Calculated properties

| crystal | symmetry | case | method | remark | result | measured |
|---|---|---|---|---|---|---|
| barium selenate | P2$_{1}$/c | - | DFT-r2SCAN | - | C$_{46}$ -4.5 GPa | - |
| Y$_{2}$FeC$_{4}$ (110) surface | Ibam | Y termination above C | DFT-r2SCAN | - | tensile surface stress τ averaged over in-plane directions 2.0 N/m | - |
| BaCuP$_{2}$O$_{7}$ | P-1 | Ba 3d5/2 core-level photoemission | DFT-HSE06 | - | binding energy below the valence band edge 773.24 eV | - |
| Ni$_{3}$OF$_{5}$ | P1 | - | r²SCAN+U | - | net spin moment 0.00 μ_B/atom | - |
| MgVF$_{6}$ | C2 | - | r²SCAN+U | - | magnetization 0.13 T | - |
| Y$_{3}$Al$_{2}$ | P4/mbm | - | DFT-r2SCAN | - | reflectivity at 450 nm 36 %; reflectivity at 550 nm 42 %; reflectivity at 633 nm 57 %; reflectivity at 650 nm 59 % | - |
| La$_{2}$Pd$_{4}$GeP$_{3}$ | P4mm | - | DFT-r2SCAN | metallic, and in good metals electrons carry most of the heat | Pugh's ductility index (B/G) 2.29; longitudinal sound velocity 5.01 km s⁻¹; transverse elastic wave velocity v$_{t}$ 2.63 km s⁻¹; v$_{m}$ 2.94 km s⁻¹; θ$_{Debye}$ 334 K; glass limit of κ$_{lat}$ 0.83 W m⁻¹ K⁻¹ | - |
| Ba2Ir3ZnSn4 | P-4m2 | - | DFT-r2SCAN | - | unscreened free-electron (Drude) plasma energy 3.89 eV; minimum unscreened ħω_p over polarizations 2.49 eV; lowest plasmon energy 11.76 eV; −ε$_{1}$/ε$_{2}$ at 633 nm 0.42; α$_{s}$ (opaque sample) 40 %; fraction of daylight transmitted by a 10-nm-thick film 36 % | - |
| La$_{3}$Au$_{3}$Sb$_{4}$ | I-43d | electron transport | r²SCAN + spin-orbit coupling | The undoped crystal's own electrons and holes change the coefficient by 10 μV/K or more up to 10¹⁸ per cm³ at 600 K and up to 10¹⁹ at 900 K, and the second set's often at heavier doping and lower temperature too. Those values hang on the gap, and on giving electrons and holes the same relaxation time. r2SCAN usually makes a gap too narrow. HSE06 gives these bands a gap of 0.77 eV | peak thermoelectric power factor per relaxation time at 300 K 13 ×10¹⁰ W/(m K² s); peak thermoelectric power factor per relaxation time at 600 K 32 ×10¹⁰ W/(m K² s); peak thermoelectric power factor per relaxation time at 900 K 45 ×10¹⁰ W/(m K² s) | - |
| Li$_{2}$TlCl$_{3}$ | P-4m2 | - | mBEEF | - | cell volume per atom 23.4 Å³/atom | - |
| Bi$_{4}$As$_{2}$Se$_{3}$O | Cm | - | DFT-PBEsol | - | lowest zone-center optical phonon frequency (negative if imaginary) 12.09 1/cm | - |
| La$_{2}$Pt$_{2}$Bi | P4/mbm | - | DFT-r2SCAN | - | elastic shear modulus 26 GPa; E 71 GPa | - |
| Sn$_{2}$TiSe$_{6}$ | C2/m | - | r²SCAN+D3(BJ) | - | ΔH$_{f}$ -0.67 eV atom⁻¹ | - |
| MoGa$_{4}$ (110) surface | Im-3m | a half-occupied layer of Ga termination above MoGa$_{2}$ | DFT-r2SCAN | - | Δz of surface Ga (positive away from the slab center) -1.06 angstrom | - |
| Sn$_{3}$Ge$_{2}$Si$_{7}$ | P3m1 | substitutional Ga impurity at the Sn site ($\mathrm{Ga_{Sn}}$) (site 3 of 3), sublattice concentration 1/9 | DFT-r2SCAN | doubtful | substitution energy -0.20 eV | - |
| HfNb$_{2}$N | P4/nmm | biaxial ε$_{∥}$ = +1%, (001) plane | PET-MAD-S 1.6 (machine-learned potential) | - | cell volume per atom 15.1 Å³/atom | - |
| AgGeSbO5 | C2/c | O vacancy, site 4e at 0 0.08 0.25, in the growth that favours it most | r²SCAN with HSE06 band edges | - | E$_{f}$(q = 0, E$_{F}$ = E$_{VBM}$) 1.97 eV; E$_{f}$(q = -1, E$_{F}$ = E$_{VBM}$) 3.95 eV; E$_{f}$(q = -2, E$_{F}$ = E$_{VBM}$) 6.21 eV | - |
| YAu8Ga2 | C2/m | - | DFT-r2SCAN | - | interband part of Im ε(ω) at a photon energy of 0.5 eV 66; interband part of Im ε(ω) at a photon energy of 0.75 eV 55; interband part of Im ε(ω) at a photon energy of 1 eV 48; interband part of Im ε(ω) at a photon energy of 1.25 eV 44; interband part of Im ε(ω) at a photon energy of 1.5 eV 34; interband part of Im ε(ω) at a photon energy of 2 eV 21 | - |
| L10 PtZn | P4/mmm | - | PBEsol + spin-orbit coupling | - | resistivity ρ at 300 K 3.5 μΩ cm | - |
| rubidium iron pyrophosphate | P2$_{1}$/c | - | r²SCAN+U | - | cell volume per atom 13.7 Å³/atom | volume 13.55 Å³/atom (293 K, diffraction) |
| BaInOsO$_{6}$ | P312 | - | DFT-r2SCAN | - | ⟨V$_{Bader}$⟩(Ba) 26.3 Å^3; ⟨V$_{Bader}$⟩(In) 12.1 Å^3; ⟨V$_{Bader}$⟩(Os) 9.6 Å^3; ⟨V$_{Bader}$⟩(O) 15.8 Å^3 | - |
| Ca$_{3}$Bi$_{2}$Sb | P6$_{3}$/mcm | - | r²SCAN+rVV10 | - | bulk elastic modulus 39 GPa | - |
| neodymium aluminate perovskite | R-3c | - | DFT-r2SCAN | - | frequency of the most intense IR-active phonon 439 1/cm; I$_{IR}$ of the strongest band 1855 km/mol; ΣI_IR 4443 km/mol; max. polar LO freq. 751 1/cm | - |
| CuCd$_{2}$GaSe$_{4}$ | I-42m | constrained to the CuHg$_{2}$GaSe$_{4}$ lattice | DFT-r2SCAN | - | theoretical direct band gap 0.504 eV | - |
| Pr$_{3}$Ge$_{2}$Br | P-3m1 | - | DFT-HSE06 | 4f levels left out | theoretical bandgap 0.00 eV | - |
| ScAlN2 | I41/amd | - | DFT-r2SCAN | - | lowest zone-center optical phonon frequency (negative if imaginary) 83.05 1/cm | - |
| Ba$_{0.5}$Sr$_{0.5}$HfO$_{3}$/BaZrO$_{3}$ heterojunction grown on Ba$_{0.5}$Sr$_{0.5}$HfO$_{3}$(001) | - | - | a dielectric-dependent hybrid + spin-orbit coupling | this method failed a lab check: barrier for electrons | ΔE$_{c}$ (BaZrO$_{3}$ relative to Ba$_{0.5}$Sr$_{0.5}$HfO$_{3}$) -0.654 eV | - |
| Na2MgGeO4 | Pc | - | DFT-HSE06 | - | theoretical min. direct gap 5.24 eV; theoretical band gap including spin-orbit coupling 5.14 eV; ρ 3.20 g/cm3; energy relative to competing phases -14 meV/atom | - |
| CrPd$_{2}$Au$_{6}$ | C2/m | - | DFT-r2SCAN | - | D(E$_{F}$) with spin-orbit interaction 0.38 per eV per atom | - |
| Zn$_{2}$Ga$_{5}$Sn | Immm | - | DFT-r2SCAN | - | number of electrons in occupied 3d states per Zn atom 9.9; E$_{F}$-referenced center of mass of the occupied Zn 3d partial DOS -7.99 eV; number of electrons in occupied 4s states per Ga atom 1.3; E$_{F}$-referenced center of mass of the occupied Ga 4s partial DOS -5.82 eV; number of electrons in occupied 4p states per Ga atom 2.1; E$_{F}$-referenced center of mass of the occupied Ga 4p partial DOS -4.23 eV | - |
| Zn$_{2}$Fe$_{3}$CrO$_{8}$ | R-3m | - | r²SCAN+U | - | m$_{e}$* 2.60 m₀ | - |
| Ti4Mo3Pd | Pmmm | - | DFT-r2SCAN | - | elastic shear modulus 50.0 GPa; E 137 GPa; Poisson's coefficient ν 0.37; ρ 7.79 g/cm3; incompressibility K 180 GPa; elastic anisotropy index Aᵁ 0.37 | - |